First-principles data

Within r²SCAN+U, trigonal LaMnSbO6 in P312 (temp. 600 K) is found to have a lattice thermal conductivity of 4.2 W m⁻¹ K⁻¹, an isotopically pure lattice thermal conductivity of 4.2 W m⁻¹ K⁻¹, a κ_lat (grain size 100 nm) of 3.4 W m⁻¹ K⁻¹, a thermal diffusivity of the lattice of 1.5 mm²/s, a volumetric heat capacity at constant volume of 2.88 MJ/(m³ K) and a heat-capacity-weighted anharmonic linewidth (% of frequency) of 2.2.

Within r²SCAN+U, hexagonal Cs3Fe2F9 in P6_3/mmc (temp. 300 K) is found to have a lattice thermal conductivity of 0.87 W m⁻¹ K⁻¹, an isotopically pure lattice thermal conductivity of 0.87 W m⁻¹ K⁻¹, a κ_lat (grain size 100 nm) of 0.78 W m⁻¹ K⁻¹, a thermal diffusivity of the lattice of 0.44 mm²/s, a volumetric heat capacity at constant volume of 1.99 MJ/(m³ K) and a heat-capacity-weighted anharmonic linewidth (% of frequency) of 6.1.

Within r²SCAN+rVV10, rhombohedral Cd4SeS3 in R3m (temp. 300 K) is found to have a lattice contribution to the thermal conductivity parallel to a of 6.3 W m⁻¹ K⁻¹, a lattice thermal conductivity along [010] of 6.3 W m⁻¹ K⁻¹ and a LTC along the c-axis of 5.5 W m⁻¹ K⁻¹.

Within r²SCAN, monoclinic AgSiF5 in C2/c (temp. 300 K) is found to have a lattice contribution to the thermal conductivity parallel to a of 2.3 W m⁻¹ K⁻¹, a lattice thermal conductivity along [010] of 0.56 W m⁻¹ K⁻¹ and a LTC along the c-axis of 1.1 W m⁻¹ K⁻¹.

trigonal BiPdSbO6 in P312 (temp. 300 K) was studied in r²SCAN, where its lattice contribution to the thermal conductivity parallel to a equals 7.7 W m⁻¹ K⁻¹, its lattice thermal conductivity along [010] equals 7.7 W m⁻¹ K⁻¹ and its LTC along the c-axis equals 5.9 W m⁻¹ K⁻¹.

Within r²SCAN+U+rVV10, hexagonal Cs3Fe2Br9 in P6_3/mmc (temp. 300 K) is found to have a lattice contribution to the thermal conductivity parallel to a of 0.46 W m⁻¹ K⁻¹, a lattice thermal conductivity along [010] of 0.46 W m⁻¹ K⁻¹ and a LTC along the c-axis of 0.43 W m⁻¹ K⁻¹.

Within r²SCAN, monoclinic La5O2NS4 in C2/m (temp. 600 K) is found to have a lattice contribution to the thermal conductivity parallel to a of 1.5 W m⁻¹ K⁻¹, a lattice thermal conductivity along [010] of 2.2 W m⁻¹ K⁻¹ and a LTC along the c-axis of 1.1 W m⁻¹ K⁻¹.

triclinic InSe3 in P1 (temp. 600 K) was studied in r²SCAN+rVV10, where its lattice contribution to the thermal conductivity parallel to a equals 1.1 W m⁻¹ K⁻¹, its lattice thermal conductivity along [010] equals 0.40 W m⁻¹ K⁻¹ and its LTC along the c-axis equals 0.57 W m⁻¹ K⁻¹.

Na2ZnS2 in Ibam (at 300 K) was studied in r²SCAN, where its lattice contribution to the thermal conductivity parallel to a equals 1.7 W m⁻¹ K⁻¹, its lattice thermal conductivity along [010] equals 1.2 W m⁻¹ K⁻¹ and its LTC along the c-axis equals 1.2 W m⁻¹ K⁻¹.

Experimentally, LiInSe2 (Pna21) has a thermal conductivity of 4.9 W/(m K) (295 K). orthorhombic LISe (temp. 300 K) was studied in r²SCAN+rVV10, where its lattice thermal conductivity equals 5.1 W m⁻¹ K⁻¹, its isotopically pure lattice thermal conductivity equals 5.2 W m⁻¹ K⁻¹, its κ_lat (grain size 100 nm) equals 2.6 W m⁻¹ K⁻¹, its thermal diffusivity of the lattice equals 3.4 mm²/s, its volumetric heat capacity at constant volume equals 1.47 MJ/(m³ K) and its heat-capacity-weighted anharmonic linewidth (% of frequency) equals 1.2.

Within r²SCAN, trigonal Ba3MgSb2O9 in P-3m1 (temp. 600 K) is found to have a lattice thermal conductivity of 2.9 W m⁻¹ K⁻¹, an isotopically pure lattice thermal conductivity of 2.9 W m⁻¹ K⁻¹, a κ_lat (grain size 100 nm) of 2.3 W m⁻¹ K⁻¹, a thermal diffusivity of the lattice of 1.0 mm²/s, a volumetric heat capacity at constant volume of 2.86 MJ/(m³ K) and a heat-capacity-weighted anharmonic linewidth (% of frequency) of 4.6.

CaSc2S4 in Pnma (at 600 K) was studied in r²SCAN, where its lattice thermal conductivity equals 1.8 W m⁻¹ K⁻¹, its isotopically pure lattice thermal conductivity equals 1.8 W m⁻¹ K⁻¹, its κ_lat (grain size 100 nm) equals 1.6 W m⁻¹ K⁻¹, its thermal diffusivity of the lattice equals 0.93 mm²/s, its volumetric heat capacity at constant volume equals 1.95 MJ/(m³ K) and its heat-capacity-weighted anharmonic linewidth (% of frequency) equals 4.0.

rhombohedral In6IrO12 in R-3 (temp. 300 K) was studied in r²SCAN, where its lattice thermal conductivity equals 3.6 W m⁻¹ K⁻¹, its isotopically pure lattice thermal conductivity equals 3.6 W m⁻¹ K⁻¹, its κ_lat (grain size 100 nm) equals 2.6 W m⁻¹ K⁻¹, its thermal diffusivity of the lattice equals 1.4 mm²/s, its volumetric heat capacity at constant volume equals 2.66 MJ/(m³ K) and its heat-capacity-weighted anharmonic linewidth (% of frequency) equals 3.1.

Within r²SCAN+U, SrMnSi2O6 in C2/c (at 600 K) is found to have a lattice thermal conductivity of 2.6 W m⁻¹ K⁻¹, an isotopically pure lattice thermal conductivity of 2.6 W m⁻¹ K⁻¹, a κ_lat (grain size 100 nm) of 2.3 W m⁻¹ K⁻¹, a thermal diffusivity of the lattice of 0.85 mm²/s, a volumetric heat capacity at constant volume of 3.03 MJ/(m³ K) and a heat-capacity-weighted anharmonic linewidth (% of frequency) of 3.9.

triclinic MgV2O2F6 in P1 (temp. 300 K) was studied in r²SCAN+U, where its lattice contribution to the thermal conductivity parallel to a equals 3.7 W m⁻¹ K⁻¹, its lattice thermal conductivity along [010] equals 4.1 W m⁻¹ K⁻¹ and its LTC along the c-axis equals 2.6 W m⁻¹ K⁻¹.

MgMnN2 in R-3m (at 600 K) was studied in r²SCAN, where its lattice thermal conductivity equals 14 W m⁻¹ K⁻¹, its isotopically pure lattice thermal conductivity equals 15 W m⁻¹ K⁻¹, its κ_lat (grain size 100 nm) equals 11 W m⁻¹ K⁻¹, its thermal diffusivity of the lattice equals 3.5 mm²/s, its volumetric heat capacity at constant volume equals 4.16 MJ/(m³ K) and its heat-capacity-weighted anharmonic linewidth (% of frequency) equals 1.7.